Computed values

[DFT-PBEsol] NaNbS2 (P63/mmc): unit-cell parameter a = 3.375 Å, c = 14.18 Å, crystal density = 4.275 g cm⁻³, mean NN distance = 2.562 Å, shortest S–neighbor distance in the first coordination shell = 2.485 Å, largest S–ligand distance in the first coordination shell = 2.485 Å [experiment: a = 3.366, c = 14.52 Å (diffraction)]
[DFT-PBEsol] Hf2TiNbN4 (I-4m2, No. 119): unit-cell parameter a = 4.413 Å, c = 8.806 Å, crystal density = 10.73 g cm⁻³, mean NN distance = 2.185 Å
[DFT-PBEsol] YGaAl2N4 (P-42m, No. 111), substitutional Zn on the Al site (Zn(Al)), 1 in 8: unit-cell parameter a = 4.633 Å, c = 4.638 Å, mean dopant-site bond length (CN = 4) = 2.075 Å, per-atom volume change ΔV/V0 = 0.524 %
[DFT-PBEsol] ordered AlAs0.5Sb0.5 (P-4m2, No. 115), +2.4% uniaxial strain along [001]: unit-cell parameter a = 4.157 Å, c = 6.068 Å, crystal density = 3.969 g cm⁻³, mean NN distance = 2.541 Å, shortest As–neighbor distance in the first coordination shell = 2.508 Å, largest As–ligand distance in the first coordination shell = 2.508 Å
[DFT (r2SCAN)] L1₁-ordered PtCu, at 6 GPa: unit-cell parameter a = 2.694 Å, c = 12.70 Å, crystal density = 16.15 g cm⁻³, mean NN distance = 2.626 Å, shortest Cu–neighbor distance in the first coordination shell = 2.626 Å, largest Cu–ligand distance in the first coordination shell = 2.694 Å [experiment: PtCu (L1_1 (rhombohedral, ordered), R-3m) at ambient pressure: a = 2.7, c = 12.9 Å; PtCu (hongshiite, R-3m) at ambient pressure: density 15.75 g/cm³]
[DFT-PBEsol] InAl3C3 (P-6m2), N substituting for C (4-fold site), 1 in 12: unit-cell parameter a = 3.385 Å, c = 9.439 Å, mean dopant-site bond length (CN = 4) = 2.028 Å, per-atom volume change ΔV/V0 = -1.008 %
[DFT-PBEsol] rock-salt CsF (Fm-3m, No. 225), at 3 GPa: unit-cell parameter a = 5.779 Å, crystal density = 5.226 g cm⁻³, mean NN distance = 2.890 Å, shortest F–neighbor distance in the first coordination shell = 2.890 Å, largest F–ligand distance in the first coordination shell = 2.890 Å, dilatation ΔV/V = -8.687 % [experiment: CsF (Fm-3m) at ambient pressure: density 4.64 g/cm³ (single crystal); CsF (rock-salt, Fm-3m) at ambient pressure: a = 6 Å]
[DFT-PBEsol] A15 Nb3Ir: unit-cell parameter a = 5.111 Å, crystal density = 11.71 g cm⁻³, mean NN distance = 2.631 Å [experiment: a = 5.139 Å (A15), density 11.52 g/cm³]
[DFT-PBEsol] B3 ZnO, -2% biaxial strain in the (111) plane: unit-cell parameter a = 4.519 Å, crystal density = 5.864 g cm⁻³, mean NN distance = 1.956 Å, shortest O–neighbor distance in the first coordination shell = 1.956 Å, largest O–ligand distance in the first coordination shell = 1.958 Å, lattice strain perpendicular to the (111) planes = 1.834 % [experiment: unstrained ZnO (zinc blende, F-43m): a = 4.463 Å; unstrained ZnO (zincite, P63mc): density 5.68 g/cm³ (specific gravity)]
[DFT-PBEsol] akimotoite (MgSiO3) (R-3, No. 148), at 6 GPa: unit-cell parameter a = 4.710 Å, c = 13.41 Å, crystal density = 3.881 g cm⁻³, mean NN distance = 1.803 Å, shortest Mg–neighbor distance in the first coordination shell = 1.975 Å, largest Mg–ligand distance in the first coordination shell = 2.141 Å [experiment: MgSiO3 (ilmenite, R-3) at ambient pressure: a = 4.722, c = 13.56 Å (hexagonal setting, powder X-ray diffraction), density 3.81 g/cm³]
[DFT-PBEsol] D022-TiGa3 (I4/mmm): unit-cell parameter a = 3.745 Å, c = 8.677 Å, crystal density = 7.014 g cm⁻³, mean NN distance = 2.648 Å [experiment: a = 3.789, c = 8.734 Å (D022)]
[DFT (r2SCAN)] Mg2ZnO3 (P-3m1): unit-cell parameter a = 2.989 Å, c = 7.302 Å, crystal density = 4.762 g cm⁻³, mean NN distance = 2.101 Å